tetragonal Co4 Sc2 Ti1 Zr1 (P4/mmm, No. 123) by DFT (PBEsol) => softest optical mode frequency at q = 0 (negative if unstable) 119.2 cm^-1
tetragonal Rh5 Si1 Zr1 (P4/mmm, No. 123) by r2SCAN meta-GGA => E$_{form}$ -0.7 eV atom⁻¹
monoclinic Li2 Ni1 O3 (C2/m, No. 12) by r²SCAN+U => dimensionless Fröhlich coupling strength for electrons 1.75, stabilisation energy of the electron polaron 116 meV, electron polaron mass 2.4 m0, hole Fröhlich coupling constant 2.04, hole polaron binding energy 136 meV, effective mass of the hole polaron 3.5 m0
orthorhombic Ca1 Mg1 P1 Sb1 Sr1 (Cmc2$_1$, No. 36) by r²SCAN+rVV10 and r²SCAN => effective e$_{33}$ along the optimum direction 0.49 C/m2, largest longitudinal piezoelectric charge coefficient 10.7 pC/N, largest piezoelectric shear constant d 18.1 pC/N, absolute value of the hydrostatic piezoelectric charge coefficient 3.4 pC/N, maximum longitudinal piezoelectric voltage coefficient 79.0 mV m/N, max. coupling kt² 2.8 %
vanadium diselenide–ML tungsten diselenide interface by r²SCAN+rVV10 => unrelaxed W$_{sep}$ 0.354 J/m², interfacial spacing 3.252 Å, work function Φ of the contact 5.223 eV, sheet-induced vacuum level shift -0.241 eV
tetragonal Nb1 P2 S8 (P-4n2, No. 118) by r²SCAN shifted to the HSE06 gap => theoretical onset–gap separation (E$_{onset}$ − E$_{gap}$) 0.18 eV, threshold energy for direct absorption of 10 per micrometer 3.55 eV, absorption coefficient at 589 nm from direct transitions 0.00 per μm, maximum theoretical PV efficiency for a 0.5-micrometer-thick absorber (direct absorption only) 9.6 %
KNaWS4 (P21/m) by r²SCAN+rVV10 => E$_{hull}$ 0.0 meV per atom, cohesive energy per atom 4.31 eV atom⁻¹, crystal density 3.37 g/cm³, formation energy with SOC -1.046 eV atom⁻¹
monoclinic F2 Fe1 (C2/m, No. 12) by r²SCAN+U => T$_C$ 43 K, T$_{ord}$ (mean field) 60 K, Curie-Weiss temperature θ$_{CW}$ -40 K, magnon energy bandwidth 11 meV, magnon stiffness constant D 43 meV Å², exchange stiffness parameter 0.60 pJ/m [lab value: F2 Fe1 (P42/mnm): highest magnon energy 9.79 meV (by inelastic neutron scattering); F2 Fe1 (amorphous): Curie temperature 21 K; F2 Fe1 (rutile, P42/mnm): Curie-Weiss temperature -117 K (Curie-Weiss fit above about 100 K)]